Calculated properties

PBEsol predicts that Be2PN3 (Cmc21) has a mean electronic relative permittivity of 4.673, a mean linear thermal expansion coefficient at 300 K of 3.702 10⁻⁶/K, a mean Grüneisen parameter at 300 K of 0.950, a heat capacity at constant pressure at 300 K of 74.64 J/(mol K), an entropy at 298.15 K of 39.990 J/(mol K) and a long-wavelength refractive index (mean over directions) of 2.162. In experiments on Be2PN3 (Cmc21), the linear thermal expansion coefficient is 6.57 10⁻⁶/K (323 to 1173 K, high-temperature powder X-ray diffraction).